DFT results

PBE0 gives LiC in Immm, orthorhombic (under biaxial strain of +1.6% in the (001) plane) a theoretical band gap of 5.4 eV.
PBEsol+D3(BJ) predicts that cubic K3Sb in Fm-3m has a mean electron effective mass of 0.11 m_e.
BLYP gives spinel cobalt rhodite a largest spin moment on one atom of 2.218 μB. Measurements on it find an ordered moment of 3.11 μB (cubic spinel, for Co, 4 K, neutron powder diffraction).
HSE06+D3 predicts that Bi2ZnTiO6 in Pm has a volume of 13 Å³/atom.
HSE06+D3 predicts that BiCl3 in Cmcm has a formation energy of -1.1 eV/atom. Measurements on BiCl3 (phase not stated) find a formation enthalpy of -379 kJ/mol (298 K).
rigid-ion Morse (force field) predicts that akimotoite (magnesium metasilicate) has a volume of 9 Å³/atom. In the lab, it shows a volume of 8.75 Å³/atom (diffraction).
r2SCAN meta-GGA predicts that MoSi2C3 in P3m1, trigonal has a resistivity times mean free path, ρλ (along c) of 122.6 10⁻¹⁶ Ω m².
PBE+D3(BJ) gives a sheet of CuSnO2 in P4mm, tetragonal (2L) a cleavage energy of 0.4 J/m2.
r2SCAN meta-GGA gives lead metatantalate in P6_3/mcm, hexagonal a formation energy of -2.7 eV/atom.
PBEsol+DMFT at 600 K gives PrMn2As3O12 in P3, trigonal (double counting: following, kelvin: 600) (remark: 4f levels left out) a magnetic ions' share of the states at the poorer edge of the gap by DMFT, taken as 0 if there is no gap or a wide band sets it of 2 %.
r2SCAN meta-GGA gives gadolinium cuprate in I4/mmm, tetragonal a largest atomic moment of 6.85 μB, a magnetisation of 0.00 T and a lead of parallel spins over the best other order of -27 meV per magnetic atom.
PBEsol+DMFT at 600 K with U = 9.5 eV, J = 1.21 eV and a fixed double counting predicts that NbCo7 in Fm-3m, cubic (u: 9.5, j: 1.21, double counting: fixed, kelvin: 600) has a magnetic ions' share of the states at the poorer edge of the gap by DMFT, taken as 0 if there is no gap or a wide band sets it of 0.0 %.
HSE06@PBE predicts that YAl3O6 in C2/m (-3.6% biaxial strain in the (001) plane) has a theoretical band gap of 6.7 eV.
GGA-PBEsol gives HgMgS2 in R3m, rhombohedral (remark: doubtful) a static dielectric constant of 12.
r2SCAN meta-GGA gives antiperovskite Sc3InN in Pm-3m, cubic a volume of 18 Å³/atom. Experiment gives it a volume of 17.60 Å³/atom (diffraction).
vdW-DF3-opt2 predicts that indium monoselenide in Iba2, orthorhombic has a volume of 28 Å³/atom.